Calculated properties

1. Heusler YAu2In (space group Fm-3m): hybrid DFT (HSE06) formation energy from the elements -0.77 eV per atom
2. Rh₆SrSe₈ (space group R3̄, #148): DFT (r2SCAN) Sr-site Vzz -5.39 ×10²¹ V/m², EFG asymmetry (Sr) 0.00, magnitude of e²qQ/h at the Sr site 39.7 MHz, frequency of the uppermost Sr NQR line 6.62 MHz, Rh-site Vzz -2.43 ×10²¹ V/m², EFG asymmetry (Rh) 0.63
3. RbSb (space group P2₁2₁2₁, #19), after r2SCAN+rVV10 structural relaxation: B3LYP computed Eg (direct) 1.53 eV [observed: band gap 0.88 eV]
4. Sc3P (space group Pnma), (010) surface, ending in Sc over ScP: DFT (r2SCAN) surface energy σ 1.57 J/m²
5. hexagonal lead iodide (0001) [4H polytype] on monoclinic Ag₂SiS₃(101̄): r2SCAN+rVV10 ideal work of separation (W_sep) 0.166 J/m², shortest nearest-neighbor distance across the interface 3.00 Å, interface dipole (ID) -0.358 eV
6. ordered Mg₀.₇₅Hg₀.₂₅O (space group Cmmm, #65): GW (G0W0 from r2SCAN) quasiparticle weight at the valence band maximum 0.76, Z factor at the conduction band edge 0.82
7. Nb2C (space group P-3m1), -3.6% uniaxial strain along [0001], other dimensions held: DFT (r2SCAN) lowest zone-centre optic mode frequency (negative when imaginary) 158.6 1/cm
8. Ag₂Hf (space group P4/nmm, #129): hybrid DFT (HSE06) isotropic shear modulus μ (Hill approximation) 40.92 GPa, modulus of elasticity (Hill average) 107.8 GPa, C11 155.2 GPa, C12 58.84 GPa, C13 86.02 GPa, C33 114.4 GPa
9. ZnBeTe₂ (112̄0) (space group P3m1, #156), 10.3 Å slab: DFT (r2SCAN) surface energy σ 0.28 J/m²
10. TlSmSe2 (space group R-3m), electrons: r2SCAN+SOC peak relaxation-time-normalized power factor at 300 K 26 ×10¹⁰ W/(m K² s), peak relaxation-time-normalized power factor at 600 K 53 ×10¹⁰ W/(m K² s), peak relaxation-time-normalized power factor at 900 K 79 ×10¹⁰ W/(m K² s)
11. chalcopyrite MgSiAs2 (space group I-42d): derived from AMSET without the carriers' screening of phonons (r2SCAN's bands fitted to HSE06's, with spin-orbit coupling), and from the phonons' Boltzmann equation (r2SCAN+rVV10) figure of merit zT at 600 K and optimal hole doping, with κl scaled from its 300 K value 0.106
12. W₂ScAgO₈ (space group C2/c, #15): hybrid DFT (HSE06) computed Eg (direct) 3.51 eV, bandgap calculated with spin–orbit coupling (SOC) 3.29 eV, computed smallest direct gap including spin–orbit coupling (SOC) 3.45 eV
13. ScSbO₄ (space group Cmmm, #65): DFT (r2SCAN) pressure coefficient of the band gap dE_g/dP 32.6 meV/GPa, computed derivative of the band gap with respect to ln V -6.09 eV, computed aV (lowest direct gap) -6.09 eV, B 187 GPa
14. SnV₄C₂P (space group P6̄m2, #187): DFT (r2SCAN) EF-referenced center of mass of the occupied C 2p partial DOS -4.51 eV, number of electrons in occupied 3p states per P atom 3.6, EF-referenced center of mass of the occupied P 3p partial DOS -4.39 eV
15. InK₃Sb₂ (space group Ibam, #72), Mössbauer hyperfine parameters of 121Sb: r2SCAN+rVV10 antimony isomer shift referenced to InSb 0.46 mm/s, Sb quadrupole coupling constant 11.12 mm/s, Sb-site Vzz -25.4 ×10²¹ V/m², EFG asymmetry (Sb) 0.14
16. SnIn₃Pd₁₂ (space group P4/mmm, #123), Hg_In (site 1 of 2), 1 out of 6: DFT (r2SCAN) electronic density of states near the Fermi level (within about 0.4 eV) 0.702 states/eV per atom
17. molybdenum(110)–1L zirconium triselenide interface: r2SCAN+rVV10 (remark: the sheet didn't stay whole) unrelaxed work of adhesion 2.379 J/m², out-of-plane spacing between the 2D layer and the electrode 2.314 Å, work function Φ of the contact 4.734 eV, change in E_vac after adding the 2D layer 0.192 eV
18. Ti2S3 (space group R-3): DFT (r2SCAN) dNN(Ti–S) 2.45 Å
19. Mn₃Se₂S₂ (space group P1̄, #2): DFT (r2SCAN) K/μ 1.92, longitudinal acoustic velocity 4.26 km/s, transverse wave speed cT 2.36 km/s, Debye velocity 2.63 km/s, TD 290 K, minimum lattice thermal conductivity 0.69 W m-1 K-1
20. CdSiP₂ chalcopyrite: DFT (r2SCAN) formation energy from the elements -0.29 eV per atom [observed: formation enthalpy -108.8 kJ/mol]
21. Al₃ZnRu₂ (space group P4/mmm, #123): DFT (r2SCAN) Ru 4d partial density of states at the Fermi level per eV per Ru atom 0.29, Zn 3d partial density of states at the Fermi level per eV per Zn atom 0.016, Al 3p partial density of states at the Fermi level per eV per Al atom 0.18
22. CuNiBaGe (space group R3m, #160): DFT (r2SCAN) average partial charge on barium by Bader partitioning 1.19 e, average partial charge on nickel by Bader partitioning -0.35 e, average partial charge on copper by Bader partitioning -0.26 e, average partial charge on germanium by Bader partitioning -0.58 e
23. AgCNS (space group C2/c), at 4 GPa: DFT (PBEsol) a-axis lattice constant 8.189 Å, unit-cell edge length b 7.662 Å, lattice parameter c 7.756 Å, mass density 4.530 g cm⁻³, average nearest-neighbor distance 1.518 Å, shortest bond length from C to its first coordination sphere 1.171 Å [observed: AgCNS (C2/c): a = 8.792, b = 7.998, c = 8.207 Å (293 K, X-ray diffraction, on the paper's own axes); AgCNS (C2/c) at ambient pressure: density 4 g/cm³]
24. Bi2ZnCrO6 (space group P1): r2SCAN+U convex hull distance ΔE_hull 86 meV/atom, mass density 8.23 g cm⁻³, formation enthalpy with spin-orbit coupling -1.525 eV per atom